First-principles data

K2TaNbO6 (space group R3m) | MACE-MPA-0+D3(BJ) (machine-learned potential) | cell volume per atom: 13.1 Å³/atom
beta-BeO | r²SCAN | cell volume per atom: 7.1 Å³/atom [experimental value: volume 6.97 Å³/atom (diffraction)]
NiAs-type PtSb (space group P63/mmc) | GGA-PBEsol | cell volume per atom: 20.6 Å³/atom [experimental value: volume 20.10 Å³/atom (diffraction)]
B1 HfN, uniaxially strained by +0.8% along [110] | GGA-PBEsol | cell volume per atom: 11.4 Å³/atom [experimental value: unstrained HfN (Fm-3m): volume 11.53 Å³/atom (diffraction)]
body-centered cubic Zr, non-spin-polarized | r²SCAN | cell volume per atom: 22.9 Å³/atom [experimental value: Zr (Im-3m): volume 23.72 Å³/atom (diffraction)]
B3 ZnO, uniaxially strained by -1.2% along [110] | rigid-ion Morse (force field) | cell volume per atom: 11.6 Å³/atom [experimental value: unstrained ZnO (P63mc): volume 11.90 Å³/atom (293 K, diffraction)]
Sr2Fe3As4 (space group Ibam) | r²SCAN | cell volume per atom: 21.3 Å³/atom
CaMg2As2 (space group P-3m1) | HSE | cell volume per atom: 23.4 Å³/atom [experimental value: volume 23.26 Å³/atom (diffraction)]